crystal  space group  case  lab value  theory  remark  result
AlMgCaBa  F4̄3m  -  -  r2SCAN  metallic, and in good metals electrons carry most of the heat  B/G ratio 1.60; speed of sound (longitudinal) 4.06 km s⁻¹; S-wave velocity V_S 2.37 km s⁻¹; average speed of sound 2.63 km s⁻¹; θ_D 244 K; minimum lattice contribution to the thermal conductivity 0.48 W/(m K)
FeMn₄Ta₅  P4/mmm  -  -  PBEsol  -  stiffness matrix element C13 150.6 GPa; stiffness matrix element C33 465.4 GPa; stiffness matrix element C44 81.55 GPa; largest local magnetic moment (spin contribution) 0.836 μB; ν_H 0.317; polycrystalline longitudinal sound velocity 5.301 km s⁻¹
Pb₃Li₁₄Rb₂O₁₄  Immm  300 K  -  r2SCAN  -  κ_L along a 2.4 W/(m K); phonon thermal conductivity along b 2.5 W/(m K); lattice thermal conductivity along the c axis 2.1 W/(m K)
GaAsSb (Sb fraction 0.375)/In₀.₂₅Al₀.₇₅P₀.₉₃₇₅Sb₀.₀₆₂₅ interface on a (001) GaAs substrate  -  -  -  HSE06 + spin-orbit coupling  -  conduction-band edge of the second layer above that of the first layer -0.167 eV; valence-band edge of the first layer above that of the second layer 1.163 eV; calculated E_g(first layer) 0.859 eV; calculated E_g(second layer) 1.855 eV
SnNbTa  I4mm  -  -  r2SCAN+SOC  -  D(E) averaged from about 0.2 eV below to about 0.2 eV above E_F 0.412 states/eV per atom; Fermi velocity averaged over the Fermi surface 4.768 10⁵ m/s
Rb2Ca2BiP  P4mm  -  -  r2SCAN+rVV10  -  magnitude of e²qQ/h at the Bi site 188 MHz; Bi NQR frequency ν_NQR (highest line) 31.3 MHz; V_zz(P) 0.88 ×10²¹ V/m²; η_Q(P) 0.00
rutile SnO₂  -  (Sb_Sn–Zn_Sn) defect complex  -  HSE06  the host may rearrange around Zn_Sn(+2)  binding energy (Fermi energy at the valence band edge, isolated defects minus complex) -0.22 eV
amorphous Si53Ge21Al16Ca10 oxide  -  -  -  r2SCAN with HSE06's shift  a learned potential made the glass  calculated Tauc gap 5.60 eV; index of refraction (n) for 633 nm light 1.542
Ga₄AgPd  Fddd  -  -  r2SCAN  -  bulk modulus B 70 GPa
CaY4S7  Cm  -  -  r2SCAN  -  G-modulus 35.6 GPa; Young's modulus of elasticity 92.0 GPa; lateral contraction ratio ν 0.29; mass density 3.70 g/cm^3; bulk modulus 73.1 GPa; elastic anisotropy (universal index) 0.68
ε-ZrH₂  -  -  bulk modulus 125 GPa  r2SCAN  -  bulk modulus B 138 GPa
Sn₃Co₂  P3̄m1  -  -  HSE06  -  minimum optical phonon frequency ω_min at the Γ point (imaginary modes negative) 106.4 1/cm
Pd₂Nb₅Ta₄  P1̄  -  -  r2SCAN  -  ρλ figure of merit along the worst transport axis 17.4 ×10⁻¹⁶ Ω m²
TaAlO₄  F4̄3m  -  TaAlO4 (C2/m): volume 11.73 Å³/atom (diffraction)  MACE-MPA-0+D3(BJ) (machine-learned potential)  -  average volume per atom 24 Å³ per atom
Mo₂WS₄Te₂  Cm  2D form, 1-layer  -  HSE06+D3  -  cleaving energy 0.4 J m⁻²
Ta4InGeC2  P-6m2  -  -  r2SCAN  -  g(E_F) 0.36 per eV per atom